Simulation summary

fcc calcium was studied in PET-OMAD-S (machine-learned potential), where its volume equals 40 Å³/atom. As measured, Ca (Fm-3m) has a volume of 43.34 Å³/atom (diffraction).